First-principles data

Q: What does MACE-MPA-0 (machine-learned potential) give for monazite-type strontium selenate?
A: The volume is 15.5 Å³/atom.
As measured, SrSeO4 (P21/c) has a volume of 14.52 Å³/atom (diffraction).

Task: estimate the r2SCAN result for Zr5Bi2 (space group C2/c).
Answer: states at the Fermi level per eV per atom of its element (Zr 4d) 1.08, states at the Fermi level per eV per atom of its element (Bi 6s) 0.026 and states at the Fermi level per eV per atom of its element (Bi 6p) 0.14

Task: estimate the r2SCAN result for Y3ZrAg2 (space group P4/mmm).
Answer: net magnetic moment 0.00 μB/atom

Q: What does r2SCAN give for CuAu-ordered CuInS2 (space group P-4m2)?
A: The volume is 21.2 Å³/atom.
Experimentally, CuInS2 (I-42d) has a volume of 21.22 Å³/atom (diffraction).

Task: estimate the BLYP result for Na2Au2SeS5 (space group C2).
Answer: formation energy -0.45 eV/atom

Q: What does r²SCAN+rVV10 give for a hexagonal molybdenum ditelluride (0001)/Bi2Te2S (0001) junction?
A: The work of separation is 0.26 J/m², the shortest distance across is 3.77 Å and the interface dipole is -0.01 eV.

Task: estimate the r2SCAN result for Sr2ScSbO6 (space group R-3).
Answer: density 5.578 g/cm³, mean distance to the nearest neighbour 2.108 Å, lattice constant a 5.708 Å, lattice constant c 13.86 Å and mean distance from the Sb site to its 6 nearest neighbours 1.980 Å
As measured, Sr2ScSbO6 (tetragonal) has a density of 5.49 g/cm³.

Q: What does r2SCAN give for La6Au5In (space group Immm)?
A: The field gradient Vzz (In) is 5.79 ×10²¹ V/m², the field gradient's asymmetry (In) is 0.65, the quadrupole coupling size (In) is 108 MHz and the highest NQR line (In) is 17.4 MHz.

Q: What does r2SCAN give for YZrP2 (space group R-3m)?
A: The states at the Fermi level is 0.39 per eV per atom.

Q: What does r2SCAN give for MnPaO5 (space group C2/c)?
A: The mean Bader charge (Mn) is 2.08 e, the mean Bader charge (Pa) is 3.03 e and the mean Bader charge (O) is -1.02 e.

Task: estimate the r2SCAN result for Sr7La (space group Fm-3m).
Answer: interband ε2 (0.5 eV) 42, interband ε2 (0.75 eV) 30, interband ε2 (1 eV) 24, interband ε2 (1.25 eV) 19, interband ε2 (1.5 eV) 13 and interband ε2 (2 eV) 9.4

Task: estimate the r²SCAN with HSE06 band edges result for Mg on Nd's site in NdBi2O4Br (space group P4/mmm) (in the growth that favours it most) (remark: further charges may be stable).
Answer: formation energy with Fermi level at valence band top (charge +2) 1.06 eV, formation energy with Fermi level at valence band top (charge +1) 1.56 eV and formation energy with Fermi level at valence band top (charge -1) 2.75 eV

Q: What does r2SCAN give for ytterbium selenite fluoride (space group P-1)?
A: The volume is 15.6 Å³/atom.

Task: estimate the r2SCAN result for WRh6Sn (space group P4/mmm).
Answer: unscreened plasma energy of free electrons 4.41 eV, least unscreened plasma energy over polarisations 3.89 eV, sunlight absorbed by an opaque piece 34 %, daylight through a 10 nm film 8 %, width of hyperbolic range 0.00 eV and mean interband ε2 from 800 to 2500 nm 49

Q: What does r2SCAN give for TaNiWB metallic glass (atomic ratio Ta:Ni:W:B = 38:26:14:22) (remark: a learned potential made the glass)?
A: The density is 14.008 g/cm³ and the formation energy is -0.133 eV/atom.

Q: What does r²SCAN+U give for CsCr2OsO6 (space group P6_3/mcm)?
A: The shear modulus is 23 GPa and the Young's modulus is 60 GPa.

Task: estimate the r2SCAN result for HoRh2Ge2 (space group I4/mmm).
Answer: mean Bader basin volume (Ho) 16.2 Å³, mean Bader basin volume (Rh) 18.4 Å³ and mean Bader basin volume (Ge) 16.5 Å³

Q: What does r2SCAN give for SrIr4In6 (space group I-42m)?
A: The formation energy is -0.32 eV/atom.

Task: estimate the r2SCAN result for Y6CrO12 (space group R-3).
Answer: shear modulus 63.0 GPa, Young's modulus 166 GPa, Poisson ratio 0.32, density 5.17 g/cm³, hydrostatic bulk modulus 155 GPa and universal anisotropy index 0.45

Q: What does r²SCAN+rVV10 give for CaIn2As2 (space group R-3m)?
A: The quadrupole coupling size (In) is 195 MHz, the highest NQR line (In) is 32.5 MHz, the field gradient Vzz (As) is -5.51 ×10²¹ V/m², the field gradient's asymmetry (As) is 0.00, the quadrupole coupling size (As) is 41.4 MHz and the highest NQR line (As) is 20.7 MHz.

Q: What does r2SCAN give for Ba3CdO4 (space group Cmmm)?
A: The lowest optical phonon at the zone centre (negative if imaginary) is -121.2 cm⁻¹, the mean electronic relative permittivity is 4.282 and the long-wavelength refractive index (mean over directions) is 2.069.

Q: What does r2SCAN give for Cs2Al(NO3)5 (space group P3_121)?
A: The mean Bader basin volume (Cs) is 36.0 Å³, the mean Bader basin volume (Al) is 3.3 Å³, the mean Bader basin volume (N) is 6.0 Å³ and the mean Bader basin volume (O) is 15.8 Å³.

Task: estimate the r2SCAN result for strontium trisulfide (space group P-42_1m).
Answer: strongest infrared line 98 cm-1, strongest infrared line's intensity 152 km/mol, total infrared intensity 750 km/mol and highest polar longitudinal frequency 471 cm-1

Task: estimate the r2SCAN result for HfTeO5 (space group C2/c) (evaluated at temperature T = 300 K).
Answer: median free path (heat carriers) 40 nm, median speed (heat carriers) 4.2 km/s and median lifetime (heat carriers) 9.0 ps